Calculated properties

HSE06 predicts that zinc-blende InP (F-43m) has a calculated band gap of 1.3 eV. Measurements on it find a band gap of 1.42 eV (zincblende).
r²SCAN predicts that tetragonal LaOF (P4/nmm) has a density of 6.05 g/cm³ and a cohesive energy of 6.61 eV/atom. In the lab, LaOF (CaF2 type, Fm-3m) shows a density of 6 g/cm³ (X-ray density from lattice constants, X-ray diffraction).
PBEsol+DMFT at 600 K with a fixed double counting, paramagnetic predicts that Cr4CoGaGe2 (I4/mcm) (double counting: fixed, kelvin: 600) has a paramagnet's gap by DMFT of 0.0 eV, a paramagnet's largest lasting local moment along one axis by DMFT of 2.5 μB and a largest instantaneous local moment along one axis by DMFT of 3.10 μB.
HSE06 gives Gd4BiO4Cl (Cmmm) a calculated band gap of 2.2 eV.